* B11 TiAg in P4/nmm: optB88-vdW lowest optical phonon at the zone centre (negative if imaginary) 94.59 cm⁻¹
* 2H-SnS2 in P-3m1, +1.5% shear strain between [0001] and [11-20]: HSE06+D3 (remark: without LO-TO splitting) highest zone-center phonon frequency 354 cm⁻¹ [lab value: unstrained SnS2 (P-3m1): highest zone-centre phonon = 339 cm⁻¹ (single crystal, room-temperature far-infrared reflectivity)]
* Pt3AgO in R-3m: DFT-r2SCAN volume 14 Å³ per atom
* BaNiO3 in P63mc, -1% biaxial strain in the (10-10) plane: HSE06+BSE energy of the lowest bright exciton 2.672 eV